Simulation summary

Crystal  Space group  Theory  r2SCAN+U top-to-bottom frequency ratio of the first phonon gap (1 if gapless)  Phonon zero-point energy EZP from r2SCAN with a Hubbard U correction [meV per atom]  S_vib (298 K, r2SCAN+U) [J/(mol K)]  r2SCAN+U harmonic constant-volume heat capacity at 298 K [J/(mol K)]  observed
orthorhombic iron difluoride (FeF2)  Pbca  harmonic phonons (r2SCAN+U, with PBEsol+U's Born charges)  1  47.6  72.0  65.1  FeF2 (P42/mnm): standard entropy = 87 J/(mol K) (298.15 K, evaluated compilation), heat capacity = 68.1 J/(mol K) (298.15 K, evaluated compilation)